Computed values

Calculations on Ba5YbIn4F24 [P4/m] with DFT (r2SCAN) (remark: the magnetic order is undecided) yield a maximum on-site magnetic moment of 0.26 μ_B, a saturation magnetisation μ_0M_s of 0.01 T and an energy gain of the FM state over the most stable alternative spin configuration of 0.0 meV per magnetic atom.

With SCAN, we obtain for Ga2PSb [Pmc21] (on the lattice of Al2PSb) a calculated direct gap E<sub>g</sub>,dir of 0.337 eV.

Calculations on SrMg2Ag3 [P6/mmm] with r2SCAN+SOC yield a near-Fermi-level density of states (DOS, window half-width ≈ 0.4 eV) of 0.433 states/eV per atom.

Calculations on FrGdZnTe<sub>3</sub> [Cmcm] with r2SCAN+rVV10 yield an energy above the hull (EAH) of 0.0 meV per atom, a calculated density of 6.23 g/cc and a spin-orbit-corrected formation energy per atom of -1.269 eV per atom.

With DFT (LDA), we obtain for the (010) surface of InBiS2 [C2/m] (5.6 Å film) a surface electron affinity χ of 4.76 eV.

Calculations on Zn<sub>2</sub>SSe [P3m1] (+1% biaxial strain in the (0001) plane, other dimensions held) with PET-OMAD-S (machine-learned potential) yield a strain energy of 2.103 meV per atom and an average in-plane stress (tensile positive) of 1.576 GPa.

With PET-OMat-S (machine-learned potential), we obtain for Hf<sub>2</sub>N<sub>2</sub>Se [P6<sub>3</sub>/mmc] a softest optical mode frequency at q = 0 (negative if unstable) of 52.13 1/cm, a directionally averaged lattice thermal conductivity κ<sub>L</sub> at 300 K of 16.73 W/m-K, a κ<sub>L</sub> (⊥ c, 300 K) of 20.89 W/m-K, a c-axis component of the lattice thermal conductivity tensor at 300 K of 8.399 W/m-K and a direction-averaged lattice contribution to the thermal conductivity at 300 K with every element isotopically pure of 18.14 W/m-K.

With DFT (r2SCAN), we obtain for Fe3SnSi [Cm] (remark: the magnetic order is undecided) a maximum on-site magnetic moment of 2.83 μ_B, a saturation magnetisation μ_0M_s of 1.11 T, an abs(P(E<sub>F</sub>)) of 18 % and an energy gain of the FM state over the most stable alternative spin configuration of 0.0 meV per magnetic atom.

With DD-RSH-CAM, we obtain for a silver substitutional on zinc (Ag<sub>Zn</sub>) (site 2 of 3) in MgZnO<sub>2</sub> [Pmm2] (1 in 8) (remark: doubtful: the k-mesh, or the interpolation on it, may be too coarse) a calculated energy gap between occupied and unoccupied states of 0.993 eV.

With r2SCAN+DMFT at 600 K with a fixed double counting, paramagnetic, we obtain for Fe<sub>7</sub>Ni<sub>2</sub> [P-3m1] a DMFT spectral gap in the paramagnetic state of 0.0 eV, a max. local √⟨m_z²⟩ (DMFT) of 2.47 μ_B and a largest screened local moment along one axis from paramagnetic DMFT of 2.02 μ_B.

Calculations on a lithium substitutional on magnesium (Li<sub>Mg</sub>) in MgBeSe<sub>2</sub> [I-42d] with r2SCAN with HSE06 band edges (remark: further charges may be stable) yield a zero-phonon transition energy for electron capture by the q = 0 defect of 2.86 eV, a relaxation energy for electron capture in charge state 0 of 0.52 eV, a mean energy of the phonons coupled to electron capture by a center of charge 0 of 40 meV, a HR factor S, lower limit (e⁻ capture, charge state 0) of 12.9, a classical barrier for electron capture by multiphonon emission at a center of charge 0 of 2.64 eV and an emission maximum assuming radiative electron capture by a center of charge 0 of 2.34 eV.

Calculations on SrIn<sub>4</sub>Ge<sub>2</sub> [Cmmm] with DFT (r2SCAN) yield a density of states at the Fermi level of 0.45 per eV per atom.

With r2SCANh, we obtain for Ag2BeSiTe4 [I-4] (remark: without LO-TO splitting) a highest optical phonon frequency at Γ of 432 1/cm.

Calculations on Cs<sub>2</sub>Zn<sub>3</sub>SnAs<sub>4</sub> [C222] with r2SCAN+rVV10 yield a 5p orbital population per Cs atom (occupied states) of 6.0, an occupied Cs 5p band centre relative to the VBM of -9.20 eV, a 3d orbital population per Zn atom (occupied states) of 10, an occupied Zn 3d band centre relative to the VBM of -7.22 eV, a 5s orbital population per Sn atom (occupied states) of 1.3 and an occupied Sn 5s band centre relative to the VBM of -8.49 eV.

Calculations on Tl<sub>2</sub>CeInCl<sub>6</sub> [P2<sub>1</sub>/c] with r2SCAN+U yield a net magnetization of 0.10 Bohr magnetons per atom.

Calculations on InHCl [I4/mmm] (at 4 GPa) with hybrid DFT (HSE06) yield a cell length a of 4.014 Å, a calculated density of 4.107 g/cc and a largest Cl–ligand distance in the first coordination shell of 3.001 Å.

With rMS-RPBEl, we obtain for Ta3CuAu2Zn6 [Cmmm] a near-Fermi-level density of states (DOS, window half-width ≈ 0.4 eV) of 0.368 states/eV per atom.

Calculations on K2UZrO6 [Fm-3m] with DFT (r2SCAN) yield an energy above the hull (EAH) of 0.0 meV per atom, an atomization energy per atom of 6.11 eV per atom, a calculated density of 5.68 g/cc and a spin-orbit-corrected formation energy per atom of -3.151 eV per atom.

Calculations on La<sub>5</sub>CuAg<sub>4</sub> [P4/mmm] with DFT (r2SCAN) yield an imaginary part of the interband dielectric function at 0.5 eV of 38, an imaginary part of the interband dielectric function at 0.75 eV of 28, an imaginary part of the interband dielectric function at 1 eV of 21, an imaginary part of the interband dielectric function at 1.25 eV of 18, an imaginary part of the interband dielectric function at 1.5 eV of 15 and an imaginary part of the interband dielectric function at 2 eV of 11.

With DFT (r2SCAN), we obtain for LiSrBiS<sub>3</sub> [P2<sub>1</sub>/m] an electron effective mass along the b axis of 0.20 mₑ, an electron effective mass along a direction 2° from [100] of 0.66 mₑ and a m<sub>e</sub>* at 2° from the ab-plane normal of 7.1 mₑ.

Calculations on w-boron arsenide (-4.5% uniaxial strain along [0001]) with DFT-PBEsol yield a calculated direct gap E<sub>g</sub>,dir of 1.625 eV. As measured, unstrained BAs (zinc blende, F-43m) has a smallest direct gap of 4.12 eV (300 K, spectroscopic ellipsometry).

Calculations on a PbSe(100) (Fm-3m)/MgF<sub>2</sub>(100) (P4<sub>2</sub>/mnm) junction with r2SCAN+rVV10 with HSE06 band edges yield a valence-band edge of PbSe above that of MgF<sub>2</sub> of 6.75 eV.

With r2SCAN+SOC, we obtain for Ta2ZnAl [Amm2] a formation energy from the elements of -0.17 eV per atom.

With r2SCAN+rVV10, we obtain for Sc2Te3 [C2/m] an energy above the hull (EAH) of 0.0 meV per atom, an atomization energy per atom of 4.63 eV per atom, a calculated density of 5.29 g/cc and a spin-orbit-corrected formation energy per atom of -1.432 eV per atom. As measured, Sc2Te3 (Sc2Te3 type, rhombohedral, R-3m) has a density of 5.26 g/cm³ (298 K). As measured, Sc2Te3 (phase not stated) has a cohesive energy of 4.38 eV per atom (heats of formation).

With DFT (r2SCAN), we obtain for Sr<sub>3</sub>Ir<sub>2</sub>Zn<sub>4</sub> [C2/m] a partial DOS of Sr 4d states at E<sub>F</sub> per eV and Sr atom of 0.43, a partial DOS of Ir 5d states at E<sub>F</sub> per eV and Ir atom of 0.45 and a partial DOS of Zn 3d states at E<sub>F</sub> per eV and Zn atom of 0.010.

With r2SCAN+U and HSE06, we obtain for Co<sub>2</sub>TeO<sub>3</sub> [C2/c] a high-frequency relative permittivity of 6.73, an ε<sub>ionic</sub> of 8.66, an index of refraction of 2.59, a birefringence δ of 0.615, a reflectivity below the band gap of 0.197 and a high-frequency polarizability α<sub>∞</sub> of 13.2 Å³ per formula unit.

Calculations on Co<sub>2</sub>NbIn [P4/mmm] with DFT (r2SCAN) yield a lightness in the CIE L*a*b* color space of 77, an a* of 2, a b* of -2 and a C*<sub>ab</sub> of 2.

With DFT (r2SCAN), we obtain for Sr<sub>3</sub>Ni<sub>2</sub>Zn<sub>2</sub>As<sub>4</sub> [P-3m1] a calculated energy band gap of 0.00 eV.

With DFT (r2SCAN), we obtain for InAl<sub>3</sub>P<sub>3</sub>Sb [Pmm2] (-3% biaxial strain in the (001) plane) a softest optical mode frequency at q = 0 (negative if unstable) of 64.13 1/cm.

With r2SCAN, Reuss's bound at 300 K, we obtain for Pt<sub>2</sub>TiO<sub>6</sub> [P-31m] a r2SCAN Reuss-averaged bulk modulus at 300 K of 215.8 GPa.

With r2SCAN+rVV10 with HSE06 band edges, we obtain for the Ag(111)/WSe<sub>2</sub> monolayer contact (remark: this method failed a lab check: a barrier's change between two contacts, against spectra) a Φ<sub>Bn</sub> of 0.518 eV and a Φ<sub>Bp</sub> of 1.232 eV.

Calculations on Mg<sub>3</sub>Rh<sub>2</sub>ZnIn<sub>3</sub> [P-62m] with DFT (r2SCAN) yield an unscreened free-electron (Drude) plasma energy of 4.93 eV, a smallest principal Drude plasma energy ħω_p of 4.74 eV, a lowest plasmon energy of 12.57 eV, a −ε′/ε″ (633 nm) of 0.58, a solar absorptance of an opaque sample of 31 % and a T<sub>vis</sub> of a 10 nm film of 28 %.